Simulation summary

S1 Se2 Sn6 Te3 (C2, No. 5) by DFT (PBEsol) → lowest zone-centre optic mode frequency (negative when imaginary) -36.37 cm⁻¹
rhodium germanide (Cmcm, No. 63) by DFT (r2SCAN) → cell volume per atom 16.5 Å^3/atom; vs observed: RhGe (Pnma): volume 15.01 Å³/atom (diffraction)
ordered CuTe0.5Se1.5 (Cc, No. 9) by DFT (r2SCAN) → elastic stiffness constant C11 83.9 GPa, elastic stiffness constant C12 34.5 GPa, elastic stiffness constant C13 21.6 GPa, elastic stiffness constant C22 85.6 GPa, elastic stiffness constant C23 26.5 GPa, elastic stiffness constant C33 70.4 GPa
Bi1 Ga1 Pt2 Ti2 (I-42d, No. 122), (112) slab, terminated by a half-occupied layer of Ti over GaBi, from the bulk band edges by hybrid DFT (HSE06) → surface ionisation energy 4.32 eV
As2 Ge1 Ru3 Sc3 (P-62m, No. 189) by DFT (r2SCAN) → reflectivity for light of wavelength 450 nm 48 %, reflectivity for light of wavelength 550 nm 45 %, reflectivity for light of wavelength 633 nm 49 %, reflectivity for light of wavelength 650 nm 50 %
zirconium trisulfide (P21/m, No. 11) by r2SCAN + spin-orbit coupling → undoped Seebeck coefficient along the best-conducting direction at 900 K -251 μV K⁻¹, undoped Seebeck coefficient along the second-best conducting direction at 900 K -517 μV K⁻¹, 900 K undoped thermopower along the axis of third-highest σ 550 μV K⁻¹
Eu1 Sr2 Tl3 (P4/mmm, No. 123) by DFT (r2SCAN) → Drude plasma energy ħΩ_p 4.53 eV, root mean square (RMS) electron velocity on the Fermi surface 6.64 ×10⁵ m/s, resistivity–mean free path product (ρλ) 16.8 ×10⁻¹⁶ Ω m², minimum unscreened plasma frequency 4.35 eV, maximum plasma frequency 4.61 eV, ρ0λ along the best axis 16.7 ×10⁻¹⁶ Ω m²
TiMo2In (P4/nmm) by DFT (r2SCAN) → ρ 8.64 g/cm3, E_compound − E_competing phases 117 meV per atom, atomisation energy per atom 4.65 eV atom⁻¹, total DOS at the Fermi energy 0.76 per eV per atom
Ba5PtTi24O54 (Pmm2) by DFT (r2SCAN) → E_f -3.30 eV atom⁻¹
Ge2 O8 Sc1 Ta1 (I-4m2, No. 119) by DFT (r2SCAN) → frequency of the most intense IR-active phonon 712 cm⁻¹, intensity of the strongest IR band 4473 km/mol, total infrared intensity 11742 km/mol, frequency of the highest polar LO mode 913 cm⁻¹
Ru1 V4 W1 (Cmmm, No. 65) by DFT (PBEsol) → lowest zone-centre optic mode frequency (negative when imaginary) 180.9 cm⁻¹
K2Sn(NH2)6 (R-3), K vacancy, in equilibrium with the phases into which the crystal would decompose by r2SCAN with HSE06 band edges (remark: further charges may be stable) → ΔEf(q = 0) with the Fermi energy at the VBM 2.41 eV, ΔEf(q = -1) with the Fermi energy at the VBM 4.17 eV
RhZn2Al6 (P-62m) by DFT (r2SCAN) → PDOS(EF) of rhodium 4d orbitals per eV per atom of Rh 0.35, PDOS(EF) of zinc 3d orbitals per eV per atom of Zn 0.012, PDOS(EF) of aluminum 3p orbitals per eV per atom of Al 0.25
Cu2 F6 Ge1 (P42/mnm, No. 136) by DFT (r2SCAN) → magnetic moment per atom 0.00 μ_B/atom
Ce1 Ir3 (R-3m, No. 166) by DFT (r2SCAN) → Ce 5d electron count per atom (filled states) 2.4, mean energy of the filled cerium 5d states measured from the Fermi level -3.04 eV, Ce 4f electron count per atom (filled states) 1.1, mean energy of the filled cerium 4f states measured from the Fermi level -0.98 eV, Ir 5d electron count per atom (filled states) 7.8, mean energy of the filled iridium 5d states measured from the Fermi level -3.15 eV
Sc3MnSi3 (C2/m) by DFT (r2SCAN) → fractional change in magnetic moment per fractional change in volume 1.24, modulus of hydrostatic compression 102 GPa